Measurements on GeSb4Te7 (amorphous) find an optical gap of 0.5 eV (film, optical transmission). Within HSE06@PBE, trigonal GeSb4Te7 (remark: doubtful: the step to a band edge, which was taken from another method's bands, may not hold here) is found to have a calculated E_gap of 0.24 eV. Within DFT (r2SCAN), Ti4Fe3Cu [Im-3m] is found to have an E_f of -0.17 eV/atom. InGaAlP3 [Cm] was studied in DFT (PBE), where its reciprocal of the direction-averaged inverse hole effective mass equals 0.238 m₀. InTaSe2 [P-6m2] was studied in DFT (r2SCAN), where its E_f equals -0.75 eV/atom. hexagonal WN2 [P-6m2] (-1% uniaxial strain along [1-100]) was studied in DFT (PBE), where its softest optical mode frequency at q = 0 (negative if unstable) equals 555.9 cm^-1, its ⟨ε∞⟩ equals 13.85 and its direction-averaged n(0) equals 3.721. Within DFT (r2SCAN), MAX-phase V2GeC is found to have a G of 108 GPa and a Young modulus of 273 GPa. AlHfCN [R3m] was studied in LDA (VWN), where its N(E) within ~0.2 eV of EF equals 0.047 states/eV per atom. Within DFT (r2SCAN), monoclinic CsPbO(CO3) [Cm] is found to have a density of 5.60 g/cm3, an E_hull (compound itself excluded from the hull) of 55 meV atom⁻¹ and an energy of cohesion of 4.71 eV/atom. cubic VRe3 (100) [Pm-3n] was studied in DFT (r2SCAN), where its surface energy equals 3.05 J/m2. tetragonal TiTaC2 [P4/mmm] was studied in DFT (PBEsol), where its N(E) within ~0.2 eV of EF equals 0.295 states/eV per atom, its ⟨vF⟩ equals 6.971 10⁵ m/s, its directionally averaged bare plasma frequency equals 6.273 eV, its free-carrier plasma energy in the ab plane equals 6.273 eV, its intraband plasma energy for polarisation parallel to the c axis equals 6.272 eV and its product of resistivity and electron mean free path, averaged over directions equals 9.327 10⁻¹⁶ Ω m². tetragonal HfH2Br2 [P-4m2] was studied in hybrid DFT (HSE06), where its calculated E_gap equals 2.54 eV. Within hybrid DFT (HSE06), rhombohedral Ba2SrTeO6 [R-3] is found to have a calculated smallest direct band-gap energy Eg,dir of 5.41 eV. tetragonal SnSiO4 [I41md] was studied in AM05, where its calculated minimum direct band gap equals 2.470 eV. Within DFT (r2SCAN), Na2CaGe [Pmmn] is found to have an E_f of -0.31 eV/atom. MgFeO2 [Cmc21] was studied in r2SCAN+U, where its density equals 4.69 g/cm3. hexagonal CaLu3Ni2Ge6 [P6/mmm] was studied in DFT (r2SCAN), where its E_f equals -0.69 eV/atom. tetragonal PbHgZrS4 [I-4] was studied in r2SCAN with spin-orbit coupling, where its uniaxial spin fraction at the CB edge (r2SCAN) equals 50 %, its CB-edge spin splitting Δc from r2SCAN equals 469 meV, its single-axis spin fraction at the valence band edge in r²SCAN equals 50 %, its spin splitting at the top of the valence band with the r2SCAN meta-GGA equals 2 meV and its r²SCAN linear spin-splitting constant α_CBM equals 1.90 eV Å. Within DFT (r2SCAN), LiSnAsTe [Pca21] is found to have a calculated smallest direct band-gap energy Eg,dir of 1.21 eV. Cs2NaLuCl6 double perovskite was studied in PBE0, where its calculated smallest direct band-gap energy Eg,dir equals 7.46 eV, its density equals 3.60 g/cm3 and its E_hull (compound itself excluded from the hull) equals -23 meV atom⁻¹. In the lab, BaCO3 (Pnma) shows a highest zone-centre phonon of 1520 cm⁻¹ (unpolarised Raman). Within DFT (r2SCAN), witherite (BaCO3) (remark: without LO-TO splitting) is found to have a maximum zone-center phonon frequency (no LO-TO splitting) of 1521 cm^-1. Within DFT (r2SCAN), MgNi11 [P4/mmm] is found to have a calculated E_gap of 0.00 eV. Within Tersoff (force field), hexagonal SiGe [P-6m2] (-1.2% biaxial strain in the (10-10) plane) is found to have a V/N of 20.9 Å3/atom. cubic SrYIr4 [F-43m] was studied in PBEsol with the coupling to phonons, where its Sommerfeld constant γ equals 39.43 mJ/(mol K²). YCuSe2 [P3m1] was studied in r2SCAN+rVV10, where its V/N equals 22.8 Å3/atom. Within r2SCAN+rVV10, cubic Cs2AuSbCl6 [Fm-3m] is found to have a largest principal effective mass of holes of 0.31 m₀, a splitting between the top two valence bands at the VBM of 1.11 eV, a minimum energy separation to the next conduction band for states near the CBM of 2.76 eV, a minimum splitting between the top two valence bands near the VBM of 1.01 eV, a largest effective mass of either carrier type along any direction of 0.31 m₀ and a heavier of the conduction- and valence-band DOS masses of 0.93 m₀. rhombohedral Rb2CuInI6 [R3] was studied in r2SCAN+rVV10, where its density equals 4.65 g/cm3, its E_hull (compound itself excluded from the hull) equals 48 meV atom⁻¹ and its energy of cohesion equals 2.64 eV/atom. In the lab, YCo2 (amorphous) shows a saturation moment per atom of 1.07 μB (per Co atom, extrapolated to 0 K). hexagonal YCo2 [P6/mmm] was studied in DFT (r2SCAN), where its largest atomic magnetic moment equals 1.65 μB, its saturation magnetization equals 0.00 T, its unsigned degree of spin polarisation at EF equals 0.0 % and its energetic preference for ferromagnetism over the lowest-lying alternative ordering equals -55 meV per magnetic atom. rhombohedral BaMgTe2 [R-3m] was studied in hybrid DFT (HSE06), where its calculated E_gap equals 2.09 eV. Within DFT-LDA, hexagonal BaAu2 [P6/mmm] (-1% biaxial strain in the (10-10) plane) is found to have a calculated E_gap of 0.00 eV. Within DFT (PBE), orthorhombic Gd2MnC2Br [Amm2] is found to have a net magnetization of 0.00 μB/atom. In experiments on LaP (Fm-3m), the bulk modulus is 67 GPa. Within DFT-LDA, B1 LaP is found to have a bulk elastic modulus of 82 GPa. hexagonal SiSn [P63mc] (+2.25% biaxial strain in the (0001) plane) was studied in PET-OMAD-S (machine-learned potential), where its V/N equals 27.8 Å3/atom.